| Formula | Symmetry | System | experiment | Theory | Remark | Result |
|---|---|---|---|---|---|---|
| CsAuF6 (cesium hexafluoroaurate) | R-3m | +0.5% biaxial strain in the (0001) plane | unstrained CsAuF6 (R-3): highest zone-centre phonon 640 cm⁻¹ (powder, infrared absorption) | DFT (r2SCAN) | without LO-TO splitting | top zone-centre optical mode 626 1/cm |
| MnMg30CaO32 | P4/mmm | - | - | r2SCAN+U | - | elastic constant C11 302 GPa; elastic constant C12 94.8 GPa; elastic constant C13 94.8 GPa; elastic constant C33 302 GPa; elastic constant C44 147 GPa; elastic constant C66 147 GPa |
| C18H14N4O2 | P-1 | - | - | r2SCAN+rVV10 | - | calculated band-gap energy 3.1 eV |
| ThAl2 | P6/mmm | - | formation enthalpy -140 kJ/mol (298 K, direct synthesis calorimetry) | DFT-PBEsol | - | E_form -0.4 eV per atom |
| P-3m1 Ni2In3(0001) on Fm-3m Au(111) | - | - | - | r2SCAN+rVV10 | - | work of interfacial separation 2.10 J/m²; shortest nearest-neighbour distance across the interface 2.63 Å; contact potential across the interface -0.814 eV |
| FrSbO3 | R-3 | - | - | r2SCAN+rVV10 | - | bulk/shear modulus ratio 1.60; speed of sound (longitudinal) 3.02 km/s; S-wave velocity V_S 1.77 km/s; Debye-averaged speed of sound 1.96 km/s; Debye temperature θ_D 210 K; minimum lattice thermal conductivity κ_min 0.47 W/(m·K) |
| CsKNa2Te2 | P21/m | - | - | DFT (r2SCAN) | - | crystallographic density D_x 3.452 g cm⁻³; average distance from each atom to its closest neighbor 3.322 Å |
| PbSnSSe | R-3m | -3% biaxial strain in the (0001) plane, other dimensions held | - | PET-MAD-S 1.6 (machine-learned potential) | - | minimum optical phonon frequency ω_min at the Γ point (imaginary modes negative) 42.29 1/cm |
| luzonite-type In0.25Ga0.75As | - | - | - | r2SCAN+rVV10 shifted to the HSE06 gap | - | direct absorption coefficient at 589 nm 6.2 per μm; photovoltaic efficiency limit of a 0.5 μm film from direct optical transitions 29.0 % |
| NiSbO2 | R-3m | - | - | hybrid DFT (HSE06) | - | calculated band-gap energy 0.0 eV |
| TiRb3Cl6 | C2/c | - | - | hybrid DFT (HSE06) | - | calculated direct band gap 2.86 eV |
| Tm2Si2O7 (thulium disilicate) | C2/m | at 300 K | - | DFT (r2SCAN) | - | median free path of the heat carriers 63 nm; median v_g of heat-carrying phonons 3.1 km/s; median relaxation time of heat-carrying phonons 16 ps |
| Ga2Pd2La | P4/nmm | - | - | DFT (r2SCAN) | - | Ga 4s PDOS per atom integrated over occupied states 1.2; occupied Ga 4s band center relative to the Fermi level -6.55 eV; Ga 4p PDOS per atom integrated over occupied states 2.1; occupied Ga 4p band center relative to the Fermi level -2.65 eV |
| HfK2TeO6 | Fm-3m | - | - | DFT (r2SCAN) | - | avg. Bader vol. (K) 15.6 Å3; avg. Bader vol. (Hf) 9.9 Å3; avg. Bader vol. (Te) 8.2 Å3; avg. Bader vol. (O) 13.2 Å3 |
| amorphous 19Al2O3-8.3GeO2-72.6TeO2 (mol%) | - | - | - | r2SCAN+rVV10 | a learned potential made the glass | mass density ρ_m 4.75 g cm⁻³ |
| GaLa12Si5 | Immm | - | - | DFT (r2SCAN) | - | bulk modulus 43 GPa |